monoclinic KO8S2V (C2/m, #12) by r2SCAN+U => field gradient Vzz (K) -1.65 ×10²¹ V/m², field gradient's asymmetry (K) 0.09, quadrupole coupling size (K) 2.41 MHz, highest NQR line (K) 1.20 MHz, field gradient Vzz (V) -7.35 ×10²¹ V/m², field gradient's asymmetry (V) 0.90
monoclinic O4Ru (C2/c, #15), at p = 3 GPa by DD-PBE0 => theoretical smallest direct gap 4.871 eV
jokokuite (MnSO4·5H2O) by r2SCAN+U+rVV10 => volume 8.7 Å³ per atom [experimental value: volume 9.04 Å³/atom (diffraction)]
trigonal Mo2S4Se2W (P3m1, #156) by r2SCAN+rVV10 and r2SCAN => strongest Raman line 248 cm-1, strongest Raman line percent of area 37, strongest Raman line efficiency 1600 ×10⁻⁹ per cm per sr, total Raman efficiency 4300 ×10⁻⁹ per cm per sr, mean electronic permittivity 11.27
Zn27.6Ga7.6Si5.3In4O55.6 glass by r2SCAN+rVV10 (remark: a learned potential made the glass) => density 5.247 g/cm³, Young's modulus 93.188 GPa, mean coordination of the cations 4.348, mean bond length 1.947 Å, formation energy -1.892 eV/atom
monoclinic SSeSn3Te3Zn2 (Cm, #8) by r2SCAN+rVV10 => volume 29.8 Å³ per atom
monoclinic Ca5Si4 (C2/m, #12), (100) surface, terminated by Ca over CaSi by r2SCAN => tensile surface stress averaged over directions 0.7 N/m
MgPbSSe (P-6m2), +1.6% biaxial strain in the (0001) plane by PBEsol => strain normal to the (0001) plane -0.951 %
trigonal CsGaHN (P3m1, #156) by PBEsol => bulk modulus 64 GPa
rhombohedral Al3Hf2Zn (R-3m, #166) by HSE06 => formation energy -0.47 eV per atom
HfAuZn4 (F-43m) by PET-MAD-S 1.6 (machine-learned potential) (remark: without LO-TO splitting) => highest zone-center phonon frequency 293 cm⁻¹
tetragonal AuHfNi (I4mm, #107) by r2SCAN => shear modulus 63.9 GPa, Young's modulus 171 GPa, Poisson ratio 0.34, density 14.9 g/cm³, hydrostatic bulk modulus 174 GPa, universal anisotropy index 0.84
orthorhombic GaLaO5Sr2 (Fmmm, #69), vanadium substitutional on Ga by r2SCAN with HSE06 band edges => transition level above valence band (-1/-2) 4.51 eV, transition level below conduction band (-1/-2) 0.48 eV
orthorhombic Ba2LaS5Sn (Cmc2_1, #36) by HSE06+SOC => undoped conductivity over relaxation time (a, 300 K) 290 ×10¹⁸ per Ω m s, undoped conductivity over relaxation time (a, 600 K) 290 ×10¹⁸ per Ω m s, undoped conductivity over relaxation time (a, 900 K) 290 ×10¹⁸ per Ω m s, undoped conductivity over relaxation time (b, 300 K) 0.017 ×10¹⁸ per Ω m s, undoped conductivity over relaxation time (b, 600 K) 0.020 ×10¹⁸ per Ω m s, undoped conductivity over relaxation time (b, 900 K) 0.029 ×10¹⁸ per Ω m s
tetragonal AgAuCuPd (I-4m2, #119) by PET-OMat-S (machine-learned potential) => shear modulus (Hill average) 33.61 GPa, Young's modulus (Hill average) 92.79 GPa, elastic constant C11 149.9 GPa, elastic constant C12 120.9 GPa, elastic constant C13 116.4 GPa, elastic constant C33 156.1 GPa
D022 TaPd3 (I4/mmm), Y substituting for Pd (site 2 of 2), 1 in 27 by r2SCAN => lattice constant a 3.914 Å, lattice constant c 8.117 Å, mean distance from the doped site to its 12 nearest neighbours 2.883 Å, change in volume per atom 2.366 %
cubic Li3O4Ta (I-43m, #217) by G0W0+BSE => binding energy of the lowest direct exciton 1.297 eV, energy of the lowest bright exciton 6.271 eV, refractive index at 589 nm with excitons 1.889
orthorhombic As2Cu5 (Ibam, #72) by r2SCAN => net magnetic moment 0.00 μB per atom
monoclinic AuCuF2S2 (P2/m, #10), m/n superlattice, m = 1, n = 1 by HISS+SOC => density of states within about 0.4 eV of the Fermi level 0.364 states/eV per atom
In2HfO5 (Pnma) by PBE0 => theoretical band gap 3.84 eV
B2 ZrRu (Pm-3m) by r2SCAN+D3 => net magnetic moment 0.00 μB per atom
monoclinic As2Mo (C2/m, #12), strained +6.75% in shear between [001] and [010] by PBEsol => density of states within about 0.2 eV of the Fermi level 0.324 states/eV per atom, energy relative to the unstrained cell 17.84 meV/atom, shear stress 5.064 GPa
GaSb0.3125P0.6875/Ga0.6875Al0.3125As heterojunction, strained to Ga0.6875Al0.3125As (001) by HSE06+SOC => electron barrier from the first layer into the second -0.073 eV, hole barrier from the first layer into the second 0.343 eV, theoretical first layer's gap 1.443 eV, theoretical second layer's gap 1.713 eV
orthorhombic C8H8Cl4N4Zn (Cmcm, #63) by r2SCAN+rVV10 => electrons per atom (filled shells, H 1s) 0.6, band centre from the valence band top (filled shells, H 1s) -7.40 eV, electrons per atom (filled shells, Cl 3p) 5.7, band centre from the valence band top (filled shells, Cl 3p) -1.24 eV